First-principles data

compound; symmetry; case; theory; remark; result; experiment
Cu5O13P3; P2_1/m, no. 11; -; r²SCAN; -; theoretical density 4.22 g/cm³; -
Ba6Y3Cu9O20 (barium yttrium copper oxide); P-1, no. 2; -; r²SCAN; -; "shortest Cu–O bond length 1.80 Å; shortest Y–O bond length 2.38 Å; shortest Ba–O bond length 2.71 Å"; -
FeRhSb6 (iron rhodium antimonide); C2/m, no. 12; -; r²SCAN; -; net spin moment 0.00 μ_B/atom; -
KSrF3 (potassium strontium fluoride); Pmmn, no. 59; Sr vacancy defect; r2SCAN with HSE06 band edges; By its imaginary polar vibration the perfect crystal would distort at 0 K, and these numbers are for the undistorted form; "ZPL energy for electron capture by the -1 charge state 6.59 eV; relaxation energy for electron capture in charge state -1 3.65 eV; photoluminescence peak energy for radiative recombination of a conduction-band electron with the defect in charge state -1 2.94 eV; emission FWHM at 300 K for electron capture in charge state -1 1.08 eV"; -
EuAg4Sb2; R-3m; -; r²SCAN; -; "avg. Bader charge (Eu) 1.34 e; avg. Bader charge (Ag) -0.04 e; avg. Bader charge (Sb) -0.59 e"; -
SrZn2Si2 (strontium zinc silicide); I4/mmm, no. 139; (101) slab; r²SCAN; -; workfunction 2.51 eV; -
intermetallic Cu4AgIn; F-43m, no. 216; -; r²SCAN; -; "stiffness matrix element C11 157 GPa; stiffness matrix element C12 108 GPa; stiffness matrix element C44 41.3 GPa"; -
Cs5I4F; I4, no. 79; -; r2SCAN+rVV10; -; atomic volume 49.5 Å³/atom; -
CClN; Imm2, no. 44; -; LDA; -; atomic volume 19.0 Å³/atom; CClN (Pmmn): volume 21.63 Å³/atom (diffraction)
Aurivillius-phase Nb2Bi2SrO9; Cmc2_1, no. 36; -; HSE06+D3; -; computed E_gap 3.64 eV; band gap 3.43 eV (orthorhombic)
Pb2AcFeO6; R3; -; r2SCAN+U; -; "shortest Fe–O bond length 2.04 Å; shortest Pb–O bond length 2.16 Å; shortest Ac–O bond length 2.43 Å"; -
Sb2Se3(100) on a hexagonal Si3N4(10-10) substrate; -; -; r2SCAN+rVV10; -; "separation work 0.74 J m⁻²; closest atomic contact across the interface 2.06 Å; interfacial dipole energy -1.25 eV"; -
K4V2O5Se2; C2/m; -; r²SCAN; -; r2SCAN band gap before spin-orbit correction 1.55 eV; -
NaSr3NbO6 (sodium strontium niobium oxide); R-3c, no. 167; -; r²SCAN; -; "conduction-band density-of-states effective mass 4.2 m0; effective density of states for electrons at T = 300 K 2.2e+20 cm⁻³; energy separation between the two lowest conduction bands 0.00 eV; effective mass (holes) 4.0 m0; density-of-states mass md* for holes 8.1 m0; VB effective density of states at 300 K 5.8e+20 cm⁻³"; -
Ho2Te4O11; C2/c, no. 15; -; r2SCAN shifted to the HSE06 gap; -; "refractive index at 46° from [001] at a wavelength of 589 nm 2.00; n (E ∥ b, λ = 589 nm) 2.15; n(589 nm) at 30° from the a axis 2.27"; -
Al2Sn3F12 (aluminum tin fluoride); R3c, no. 161; (11-20) slab; r²SCAN; perhaps lowered by a distortion; specific surface energy 0.16 J m⁻²; -
NaAlW2O8 (sodium aluminum tungsten oxide); C2/c, no. 15; -; r²SCAN; -; "effective hole mass along a direction tilted 14° from the normal to the b–c plane 5.3 m0; valence-band hole effective mass at an angle of 14° to c 7.1 m0; hole eff. mass (b direction) 8.8 m0"; -
intermetallic Mg4IrPtAl2; P-6m2, no. 187; -; r²SCAN; -; atomic volume 17.5 Å³/atom; -
KCr3S5 (potassium chromium sulfide); C2/m, no. 12; neutral S vacancy defect (site 4 of 5), calculated in a cell of 36 atoms; optB88-vdW; "not the ground state; doubtful: the moment doesn't fit the electron count, so bands are partly filled on this k-mesh"; "net spin magnetisation per cell 37.66 μB; largest local magnetic moment (spin contribution) 3.378 μB"; -
AgTaO3; R-3c; interstitial O; HSE06; further charges may be stable; "(+1/0) level relative to the valence band maximum 0.57 eV; (+1/0) level's depth below the conduction band minimum 2.80 eV; (0/-2) level relative to the valence band maximum 1.67 eV; (0/-2) level's depth below the conduction band minimum 1.70 eV"; -
Ag3PSe4; I-42m; electrons; HSE06 + spin-orbit coupling; -; "maximum power factor divided by relaxation time at 600 K with a Seebeck coefficient magnitude of at least 100 μV/K 4.1 ×10¹⁰ W/(m K² s); maximum power factor divided by relaxation time at 900 K with a Seebeck coefficient magnitude of at least 100 μV/K 13 ×10¹⁰ W/(m K² s)"; -
HfCrCN; Fdd2, no. 43; -; r²SCAN; -; "theoretical density 9.843 g/cm³; mean NN distance 2.150 Å"; -
C13H12Cl2O5; P21; -; r2SCAN+rVV10; -; "E above hull 246 meV atom⁻¹; cohesive energy 4.90 eV atom⁻¹; theoretical density 1.69 g/cm³"; -
ordered AuAlS1.5Se0.5; C2, no. 5; -; r²SCAN; -; "lowest optical phonon frequency at Γ (imaginary shown as negative) 37.87 cm⁻¹; average high-frequency dielectric constant 6.464; mean long-wavelength refractive index 2.542"; -
Ac3PdO6 (actinium palladium oxide); P-1, no. 2; -; r2SCAN shifted to the HSE06 gap; -; "n(0) 2.52; optical dielectric constant 6.37; refractive index at a wavelength of 589 nm 2.38; long-wavelength Δn 0.751; birefringence at 589 nm 1.134; energy at which direct absorption first reaches 1 per micrometre 1.39 eV"; -
BaAgCuBr5 (barium silver copper bromide); C2/c, no. 15; -; HSE06; -; largest unsigned sphere-projected magnetic moment among copper sites 0.51 μB; -
HoSmO2Se; P2_1/m, no. 11; -; r²SCAN; 4f levels left out; "E above hull 9 meV atom⁻¹; theoretical density 7.43 g/cm³"; -
Sr3Al2Ge4 (strontium aluminum germanide); C2/m, no. 12; -; r2SCAN + spin-orbit coupling; The undoped crystal's own electrons and holes change the coefficient by 10 μV/K or more up to 10¹⁹ per cm³ at 300 K, up to 10²⁰ at 600 K and up to 10²⁰ at 900 K, and the second set's often at heavier doping and lower temperature too. Those values, of which some even have their sign reversed, hang on the overlap, and on giving electrons and holes the same relaxation time. r2SCAN can close a real gap. HSE06 gives these bands no gap; "Seebeck coefficient S of the undoped material at 300 K 3 μV K⁻¹; Seebeck coefficient S of the undoped material at 600 K -5 μV K⁻¹; Seebeck coefficient S of the undoped material at 900 K -16 μV K⁻¹"; -
NiAs2S4; Pnma, no. 62; -; r2SCAN+rVV10; -; atomic volume 20.6 Å³/atom; -
C14H18Br2N2S2; P-1, no. 2; -; r2SCAN+rVV10 shifted to the HSE06 gap; -; "computed energy difference ΔE (absorption onset minus band gap) 0.10 eV; energy at which direct absorption first reaches 10 per micrometre 3.09 eV; α_direct at λ = 589 nm 0.00 per μm; ideal solar cell efficiency η (thickness L = 0.5 μm, direct absorption) 2.6 %"; -
ordered TiTe1.5S0.5; P-3m1, no. 164; -; r2SCAN+rVV10; -; atomic volume 25.6 Å³/atom; -
KW3Te3 (potassium tungsten telluride); Pnma, no. 62; -; r2SCAN+rVV10; -; "theoretical density 8.25 g/cm³; formation energy with respect to competing phases 29 meV atom⁻¹; cohesive energy 5.15 eV atom⁻¹; DOS(EF) 0.13 per eV per atom"; -